Calculated properties

Crystal & System & Theory & V/N [Å3/atom] & experimental value \\
\hline
trirutile Ta$_2$ZnO$_6$ & -3% uniaxial deformation along [001] & r2SCAN & 11.4 & unstrained Ta2ZnO6 (Pbcn): volume 11.32 Å³/atom (diffraction) \\